DFT results

Calculations on FePd [P4/nmm] with r2SCAN with spin–orbit coupling yield an orbital magnetic moment of palladium with spins along the a axis of 0.031 μ_B.
Calculations on rhombohedral K$_{3}$Ac$_{3}$PaS$_{8}$ [R-3m] with r2SCAN+rVV10 yield a net spin moment of 0.1 μ_B/atom.
With rev-vdW-DF2, we obtain for monoclinic GeSiSe$_{3}$ [C2/m] a volume of 25 A^3/atom.
With r2SCAN with spin–orbit coupling, we obtain for electrons in HgCdTe2 [P3m1] (remark: The undoped crystal's own electrons and holes change the coefficient by 10 μV/K or more up to 10¹⁸ per cm³ at 600 K and up to 10¹⁹ at 900 K, and the second set's often at heavier doping and lower temperature too. Those values hang on the gap, and on giving electrons and holes the same relaxation time. r2SCAN usually makes a gap too narrow. HSE06 gives these bands a gap of 0.34 eV) a (S²σ/τ)_max at T = 300 K of 0.49 ×10¹⁰ W/(m K² s), a (S²σ/τ)_max at T = 600 K of 1.8 ×10¹⁰ W/(m K² s) and a (S²σ/τ)_max at T = 900 K of 3.8 ×10¹⁰ W/(m K² s).
Calculations on tetragonal Ti$_{2}$AuAl [P4/mmm] with r2SCAN yield a largest on-site spin moment (sphere-integrated) of 0.75 μ_B.
With r2SCAN+rVV10 with HSE06 band edges, we obtain for the point defect F$_\text{i}$ in trigonal Sc$_{2}$CF$_{2}$ [P-3m1] (under the most favorable growth conditions for the defect) (remark: further charges may be stable) a defect formation energy ΔH$_{D}$,q (q = +1, E$_{F}$ = E$_{V}$) of 2.44 eV and a defect formation energy ΔH$_{D}$,q (q = -1, E$_{F}$ = E$_{V}$) of 2.97 eV.
Calculations on Bi3Se2S2 [C2/m] with r2SCAN+rVV10 yield a ρλ figure of merit along the worst transport axis of 95.4 ×10⁻¹⁶ Ω m².
With PBEsol, we obtain for trigonal BaIrGeO$_{6}$ [P312] (-1% isotropic strain within the (0001) plane) a net spin moment of 0.2 μ_B/atom.
With r2SCAN, we obtain for AuTl2 [I4/mcm] a theoretical bandgap energy of 0.0 eV. When it is measured, the band gap is 0 eV (CuAl2 type (C16), metastable, a metal, no gap).
Calculations on Zn4STe3 [Pmm2] with r2SCAN yield a crystal density of 5.377 g/cm^3, a mean nearest-neighbor separation of 2.497 Å, a lattice parameter along the a axis of 4.208 Å, a unit-cell parameter b of 8.428 Å, a lattice parameter c of 5.889 Å and an average nearest-neighbor distance at the 4-coordinate Zn site of 2.574 Å.
With r2SCAN, we obtain for Pd8Au2B [Imm2] a minimum palladium–boron bond distance d$_{min}$ of 2.11 Å and a minimum palladium–gold bond distance d$_{min}$ of 2.75 Å.
With r2SCAN, we obtain for monoclinic NaHP$_{2}$O$_{6}$ [C2/c] a hole effective mass at 3° from the a axis of 12 mₑ, a hole effective mass at 3° from the c* axis of 27 mₑ and a hole effective mass along the b axis of 27 mₑ.
With r2SCAN, we obtain for the (102) surface of ZnTaO3 [P-1] (ending in O over O and Zn) a γ$_{surf}$ of 0.6 J/m2.
Calculations on trigonal Ba$_{3}$Mg$_{2}$Cu$_{2}$Sb$_{4}$ [P-3m1] with r2SCAN with spin–orbit coupling (remark: The undoped crystal's own electrons and holes change the coefficient by 10 μV/K or more up to 10¹⁹ per cm³ at 600 K and up to 10¹⁹ at 900 K, and the second set's often at heavier doping and lower temperature too. Those values hang on the gap, and on giving electrons and holes the same relaxation time. r2SCAN usually makes a gap too narrow. HSE06 gives these bands a gap of 0.56 eV) yield a S (undoped, τ ∝ 1/DOS, 300 K) of 465 μV K⁻¹, a S (undoped, τ ∝ 1/DOS, 600 K) of 241 μV K⁻¹ and a S (undoped, τ ∝ 1/DOS, 900 K) of 168 μV K⁻¹.
Calculations on monoclinic BaCuFeF$_{7}$ [Cc] with r2SCAN+U yield a volume of 13 A^3/atom. Experiment gives it a volume of 13.19 Å³/atom (diffraction).
Calculations on monoclinic Rb$_{2}$Ca$_{2}$NpO$_{6}$ [C2/m] with r2SCAN+U yield a VBM offset between the two spin channels of 0.14 eV and an E$_{CBM}$(opposite spin) − E$_{CBM}$ of 0.14 eV.
Calculations on monoclinic LiScZrCoCu$_{2}$Al$_{3}$ [Pm] with BEEF-vdW yield a volume of 16 A^3/atom.
With r2SCAN, we obtain for hexagonal Hf$_{4}$Al$_{3}$ [P6/mmm] an electron-phonon resistivity at 300 K of 21 micro-ohm cm.
With r2SCAN, we obtain for orthorhombic PdPt$_{6}$Sb$_{2}$ [Immm] a magnitude of C$_{Q}$(Sb) of 250 MHz and a max. NQR freq. (Sb) of 73.9 MHz.
Calculations on Ba2WMoO8 [I-4] with r2SCAN yield a vibrational frequency with the highest IR intensity of 813 cm⁻¹, a highest infrared intensity among the vibrational modes of 4043 km/mol, a total integrated IR intensity of 7388 km/mol and a wavenumber of the highest-lying longitudinal polar phonon of 907 cm⁻¹.
With r2SCAN, we obtain for the point defect Si$_\text{B}$ in a sheet of boron monoselenide (1 out of 32) an energy of substitution of 2.4 eV.
Calculations on tetragonal Sr$_{2}$EuSbBr$_{3}$ [P4/mmm] with r2SCAN+rVV10 yield a net spin moment of 0.0 μ_B/atom.
Calculations on trigonal lanthanum oxyselenide [P-3m1] (at T = 600 K) with r2SCAN yield a median mean free path of heat-carrying phonons of 19 nm, a median speed of heat-carrying phonons of 2.5 km s⁻¹ and a thermal-conductivity-weighted median phonon lifetime of 7.8 ps.
Calculations on rhombohedral CsUSeS [R3m] with r2SCAN+rVV10 yield a spin polarisation of the current of 100 %.